Calculated properties

* ordered ZnSnAs0.5P1.5 (C2, No. 5), Sb_Sn center: r2SCAN with HSE06 band edges E_ZPL (hole capture, initial charge 0) 1.10 eV, E_rel (h⁺ capture at q = 0) 0.25 eV, avg. phonon energy (h⁺ capture at q = 0) 29 meV, lower limit on the Huang–Rhys factor for hole capture by a center of charge 0 8.7, classical barrier ΔEb for non-radiative hole capture in the 0 charge state 0.72 eV, luminescence band maximum for radiative capture of a hole by the defect with charge 0 0.85 eV
* PtSr2Br (P21/m, No. 11): r2SCAN+rVV10 spectral position of the reflectivity minimum 420 nm, minimum reflectance of the dip 25 %
* CaCN2(01-12) (R-3m) grown on Bi2O2Se(101) (I4/mmm): r2SCAN+rVV10 with HSE06 band edges Ev(film) - Ev(substrate) -0.562 eV, Ec(film) - Ec(substrate) 3.34 eV
* Mo2FeRbO8 (P-3m1, No. 164): r2SCAN+D4 a-axis lattice constant 5.689 Å, lattice constant c 7.369 Å [observed: a = 5.69, c = 7.48 Å]
* C16H20MnN2O18 (P-1, No. 2): r2SCAN+U+rVV10 shifted to the HSE06 gap refractive index at 589 nm for light polarized at 30° to b 1.59, index of refraction at 20° to the a-axis for a wavelength of 589 nm 1.90, principal index of refraction at λ = 589 nm with vibration direction 10° from c 2.11
* Sr2Zn2Sn (C2/m): r²SCAN avg. Bader vol. (Sr) 22.2 Å³, avg. Bader vol. (Zn) 29.9 Å³, avg. Bader vol. (Sn) 37.8 Å³
* SnCo4Zr (F-43m, No. 216): r²SCAN plasma frequency ωp 2.02 eV, r.m.s. Fermi speed 1.40 ×10⁵ m/s, λ × ρ0 18.5 ×10⁻¹⁶ Ω m², spin polarization of the current -64 %
* Cu4TaTi (Immm, No. 71): HSE06 density of states within about 0.4 eV of the Fermi energy 0.319 states/eV per atom
* HfZrCuSi4 (Cmcm), (110) surface, ending in Hf over Si: r²SCAN γ_surf 2.0 J/m^2
* Rb2AcBiS4 (P2/m): MACE-MPA-0 (machine-learned potential) lowest optical phonon frequency at Γ (imaginary shown as negative) -44.53 cm^-1
* IrFeCu2O4 (P-3m1, No. 164): r2SCAN+U TCW -76 K
* (104) Al2Rh3Co3 surface (P4/mmm, No. 123): r²SCAN work function 4.8 eV